DFT results

| Crystal | Symmetry | Functional | Result | measured |
|---|---|---|---|---|
| cubic BaO3Sn | - | Boltzmann equation in r2SCAN | coherence fraction κC/(κP + κC) at room temperature from r2SCAN BTE calculations 4.00 %; κL anisotropy (max/min) at room temperature from the r²SCAN phonon BTE 1.00; minimum over directions of the lattice thermal conductivity κl at room temperature from r2SCAN Boltzmann transport 8.42 W/m·K; mean phonon Γ/ω at room temperature (r2SCAN BTE) 2.30 %; r2SCAN BTE lattice thermal conductivity at room temperature, averaged over x, y and z 8.42 W/m·K | thermal conductivity 9.7 W/(m K) (polycrystal, 95% dense, 295 K, from thermal diffusivity and heat capacity) |
| BiZrO4 | P-1 | Boltzmann equation in r2SCAN | coherence fraction κC/(κP + κC) at room temperature from r2SCAN BTE calculations 23.45 %; κL anisotropy (max/min) at room temperature from the r²SCAN phonon BTE 1.18; minimum over directions of the lattice thermal conductivity κl at room temperature from r2SCAN Boltzmann transport 2.13 W/m·K; mean phonon Γ/ω at room temperature (r2SCAN BTE) 3.16 %; orientationally averaged κ_lat at room temperature from r2SCAN 2.3 W/m·K | - |